First-principles data

Compound, Symmetry, System, Theory, Remark, Result, expt.
Tl3NbO4, P-3, -, r2SCAN meta-GGA, -, orientation-averaged dn/dp 186.46 10⁻³ per GPa; maximum stress-optic coefficient 52.24 per TPa; maximum n⁷p²/(ρv) for Brillouin scattering 1225.2 10⁻⁹ m² s/kg, -
Al2Si2O5F4, Cm, -, r2SCAN meta-GGA, -, calculated bandgap 7.15 eV, -
Tl3ReO2(CN)4, P-1, -, r2SCAN meta-GGA, -, magnetic moment 0.00 μB/atom, -
RuReCl6, P-31m, -, r2SCAN+rVV10, -, crystallographic density D_x 4.46 g/cm3; energy above the convex hull of competing phases 53 meV per atom; cohesive energy 3.64 eV/atom, -
CsGeI3, Amm2, -, r2SCAN+rVV10, -, formation enthalpy -0.93 eV/atom, -
YGa2, P6/mmm, -, DFT-LDA, -, softest optical mode frequency at q = 0 (negative if unstable) 21.41 cm^-1, -
RbErO2, R-3m, -, r2SCAN+rVV10, -, crystallographic density D_x 7.21 g/cm3; energy above the convex hull of competing phases -126 meV per atom, -
3R-MoTe2, -, "free-standing 2D crystal, 3-layer stack", rev-vdW-DF2, -, cleavage energy E_cl 0.38 J m⁻², -
SrOs2P2, I4/mmm, -, GGA-PBEsol, -, clean-limit coherence length 919 nm; λ⟨ω²⟩ 181 meV²; London penetration depth λ_L in the clean limit 64 nm; logarithmically averaged phonon energy ħω_log 11.1 meV, -
Cs2NaCmCl6, Fm-3m, -, r2SCAN+rVV10, -, crystallographic density D_x 4.00 g/cm3; energy above the convex hull of competing phases -12 meV per atom; cohesive energy 3.94 eV/atom, -
CsRa2Br5, I4/mcm, -, GGA-PBE, -, volume 42.4 Å³ per atom, -
PdTlPb6, P4bm, -, r2SCAN meta-GGA, -, formation enthalpy -0.04 eV/atom, -
Ba4Sb2ICl, R-3m, -, "r2SCAN+rVV10 with independent particles and HSE06's gap, where absorption reaches 1 per μm", "by direct transitions alone, 0.11 eV above the indirect gap", threshold energy hν for an absorption coefficient of 1 per micron 1.59 eV, -
CoNi8In7, Cm, "double counting: fixed, kelvin: 600", PBEsol+DMFT at 600 K with a fixed double counting, -, "DMFT magnetic-ion character of the band-edge states (lesser of the two edge values, 0 if there is no gap or a broad band defines it) 0.0 %", -
CaMg2Sb2, P-3m1, -, HSE06 hybrid DFT, -, calculated bandgap 1.31 eV, -
La2CrTcO8, P-1, -, PBE+U, -, magnetic moment 0.00 μB/atom, -
AlB2P3, Imm2, -, PET-OMAD-S (machine-learned potential), -, compression modulus 128 GPa, -
NiCu3Be4, Im-3m, -, "r2SCAN, from the optical spectrum", -, Drude plasma frequency 8.36 eV, -
zinc-blende InP, -, +1% [111] uniaxial strain, PET-OMat-S+D3(BJ) (machine-learned potential), -, softest optical mode frequency at q = 0 (negative if unstable) 293.1 cm^-1, -
HfPt5Si, P4/mmm, -, GGA-PBEsol, -, crystallographic density D_x 17.99 g/cm3; total density of states (TDOS) at E_F 0.15 per eV per atom, -
Li2GaAlS4, I-4, -, HSEsol, -, calculated minimum direct band gap 4.39 eV; crystallographic density D_x 2.54 g/cm3, -
Ga2SiO5, P-1, -, "r2SCAN, averaged at 300 K", -, average effective mass of holes 2.89 m_0, -
Ce2OsPt, Amm2, -, r2SCAN meta-GGA, -, crystallographic density D_x 12.39 g/cm3; energy above the convex hull of competing phases 78 meV per atom; cohesive energy 6.08 eV/atom; total density of states (TDOS) at E_F 1.42 per eV per atom, -
YFe2AsF4, C2, -, r2SCAN+U, -, volume 17.5 Å³ per atom, -
Rb3AuPb2Sn2, Pmmn, -, r2SCAN+rVV10, -, magnetic moment 0.00 μB/atom, -
ScRh3O6, C2/m, -, r2SCAN meta-GGA, -, volume 11.4 Å³ per atom, -
In2O2(CO3), Pnma, -, HSE06 hybrid DFT, -, calculated bandgap 3.69 eV, -
Fe2O(PO4), I41md, element: Fe, PBEsol+U+V (U and V by linear response), -, largest magnetic moment on any atom calculated with PBEsol+U+V 3.95 μ_B, -
Ca2CuO3, Cmcm, -, r2SCAN meta-GGA, -, formation enthalpy -2.37 eV/atom, -
LiB3O5, P21, -, r2SCAN+rVV10, -, formation enthalpy -2.55 eV/atom, "Li2B6O10 (Pna21): formation enthalpy = -1113.7 kcal/mol (polycrystal, 298 K, solution calorimetry)"
InCu2Sb, P-6m2, -, vdW-DF-cx, -, density of states N(E) averaged over approximately E_F ± 0.2 eV 0.311 states/eV per atom; average v_F 10.02 10⁵ m/s, -
TaHfC2, P4/mmm, cell parameters taken from TaNbC2, PET-OMAD-S (machine-learned potential), -, shear modulus (VRH average) 189.1 GPa; Hill-averaged Young's modulus 476.8 GPa; C11 571.5 GPa; C12 301.0 GPa; C13 125.2 GPa; C33 746.2 GPa, "unstrained TaHfC2 (alloy, Fm-3m): Young's modulus = 549 GPa (95.7% dense)"